Simulation summary

1. WTa3 (space group #123), at the lattice parameters of WMo3: r²SCAN density of states N(E) averaged over approximately E_F ± 0.2 eV 0.886 states/eV per atom, Fermi velocity averaged over the Fermi surface 6.632 10⁵ m/s, Drude plasma energy ħω_p averaged over directions 9.133 eV, unscreened plasma energy in the basal plane 9.197 eV, c-axis Drude plasma frequency 9.003 eV, bulk resistivity × MFP, directional mean 4.677 10⁻¹⁶ Ω m²
2. hexagonal close-packed yttrium: PBEsol density of states N(E) averaged over approximately E_F ± 0.2 eV 1.942 states/eV per atom, Fermi velocity averaged over the Fermi surface 2.783 10⁵ m/s, Hill shear modulus 27.15 GPa, modulus of elasticity (Hill average) 67.14 GPa, elastic constant C11 76.98 GPa, elastic constant C12 24.39 GPa; vs experiment: shear modulus 25.6 GPa (CRC handbook value), Young's modulus 64.8 GPa (hcp), C11 77.9 GPa (hexagonal, single crystal, 298 K, adiabatic), C12 28.5 GPa (single crystal, 300 K)
3. WMoC (space group #156): revPBE density of states N(E) averaged over approximately E_F ± 0.2 eV 0.502 states/eV per atom, Fermi velocity averaged over the Fermi surface 6.151 10⁵ m/s, Drude plasma energy ħω_p averaged over directions 6.512 eV, unscreened plasma energy in the basal plane 5.991 eV, c-axis Drude plasma frequency 7.445 eV, bulk resistivity × MFP, directional mean 7.994 10⁻¹⁶ Ω m²
4. TiTaRu2 (space group #225): LDA (VWN) (remark: doubtful) density of states N(E) averaged over approximately E_F ± 0.2 eV 0.898 states/eV per atom
5. MgCu2 Laves phase: PBE density of states N(E) averaged over approximately E_F ± 0.2 eV 0.416 states/eV per atom
6. YHg2 (space group #191), at the lattice parameters of LaHg2: LDA density of states N(E) averaged over approximately E_F ± 0.2 eV 0.613 states/eV per atom, Fermi velocity averaged over the Fermi surface 6.147 10⁵ m/s
7. C15 LaPt2 (space group Fd-3m): PBE density of states N(E) averaged over approximately E_F ± 0.2 eV 0.398 states/eV per atom
8. hcp Cd (space group P63/mmc), +1.6% uniaxial strain along [0001], other dimensions held: r²SCAN density of states N(E) averaged over approximately E_F ± 0.2 eV 0.205 states/eV per atom, Fermi velocity averaged over the Fermi surface 15.02 10⁵ m/s
9. WAlN2 (space group #156): r²SCAN density of states N(E) averaged over approximately E_F ± 0.2 eV 0.650 states/eV per atom, Fermi velocity averaged over the Fermi surface 2.417 10⁵ m/s, Drude plasma energy ħω_p averaged over directions 3.411 eV, unscreened plasma energy in the basal plane 3.215 eV, c-axis Drude plasma frequency 3.773 eV, bulk resistivity × MFP, directional mean 11.87 10⁻¹⁶ Ω m²
10. ordered Ta0.5Nb0.5C (space group #123): PBEsol density of states N(E) averaged over approximately E_F ± 0.2 eV 0.329 states/eV per atom, Fermi velocity averaged over the Fermi surface 8.654 10⁵ m/s
11. CoI2, sheet, two layers, turned 180°, I over a deeper I: rev-vdW-DF2 density of states N(E) averaged over approximately E_F ± 0.2 eV 0.854 states/eV per atom, spin polarization P close to the Fermi level 98.42 %, maximum spin magnetic moment on a single atom 0.902 Bohr magnetons
12. fcc calcium: AM05 density of states N(E) averaged over approximately E_F ± 0.2 eV 1.291 states/eV per atom, Fermi velocity averaged over the Fermi surface 3.688 10⁵ m/s, Drude plasma energy ħω_p averaged over directions 4.116 eV, bulk resistivity × MFP, directional mean 11.93 10⁻¹⁶ Ω m²
13. TaSiN2 (space group #156): LDA density of states N(E) averaged over approximately E_F ± 0.2 eV 0.680 states/eV per atom, Fermi velocity averaged over the Fermi surface 2.125 10⁵ m/s
14. ZrNbN2 (space group #187): r²SCAN density of states N(E) averaged over approximately E_F ± 0.2 eV 0.375 states/eV per atom, Fermi velocity averaged over the Fermi surface 4.248 10⁵ m/s, Drude plasma energy ħω_p averaged over directions 4.156 eV, unscreened plasma energy in the basal plane 3.441 eV, c-axis Drude plasma frequency 5.305 eV, bulk resistivity × MFP, directional mean 13.47 10⁻¹⁶ Ω m²
15. ZrGa2Al (space group #225): PBEsol+SOC density of states N(E) averaged over approximately E_F ± 0.2 eV 0.898 states/eV per atom, Fermi velocity averaged over the Fermi surface 4.579 10⁵ m/s
16. shandite-type Ni3Sn2S2 (space group R-3m), -1.2% uniaxial strain along [0001]: r²SCAN density of states N(E) averaged over approximately E_F ± 0.2 eV 0.420 states/eV per atom, strain energy 1.072 meV per atom, uniaxial normal stress (compression negative) -1.791 GPa
17. titanium aluminide (TiAl) (space group #10): LDA density of states N(E) averaged over approximately E_F ± 0.2 eV 0.723 states/eV per atom
18. Ta5W3 (space group #229): PBE density of states N(E) averaged over approximately E_F ± 0.2 eV 0.939 states/eV per atom
19. C15 ZrFe2: PW91 density of states N(E) averaged over approximately E_F ± 0.2 eV 0.886 states/eV per atom, spin polarization P close to the Fermi level -16.16 %, maximum spin magnetic moment on a single atom 1.730 Bohr magnetons; vs experiment: ordered moment 1.56 μB (MgCu2 type, for Fe)
20. Ti2CGe MAX phase, P = 3 GPa: vdW-DF-cx density of states N(E) averaged over approximately E_F ± 0.2 eV 0.384 states/eV per atom
21. PtPb (space group #194): PBEsol density of states N(E) averaged over approximately E_F ± 0.2 eV 0.487 states/eV per atom, Fermi velocity averaged over the Fermi surface 7.935 10⁵ m/s, Hill shear modulus 35.06 GPa, modulus of elasticity (Hill average) 95.24 GPa, elastic constant C11 139.3 GPa, elastic constant C12 96.02 GPa
22. ordered Hf0.25Zr0.75C (space group #123): r²SCAN density of states N(E) averaged over approximately E_F ± 0.2 eV 0.127 states/eV per atom
23. hcp Hf (space group P63/mmc), +1.5% shear strain between [0001] and [11-20]: revPBE density of states N(E) averaged over approximately E_F ± 0.2 eV 0.783 states/eV per atom, Fermi velocity averaged over the Fermi surface 4.019 10⁵ m/s, Drude plasma energy ħω_p averaged over directions 4.114 eV, bulk resistivity × MFP, directional mean 14.12 10⁻¹⁶ Ω m², strain energy 0.924 meV per atom, stress in shear 0.851 GPa
24. NaAu2Sb (space group #225): WC density of states N(E) averaged over approximately E_F ± 0.2 eV 0.323 states/eV per atom, Fermi velocity averaged over the Fermi surface 7.696 10⁵ m/s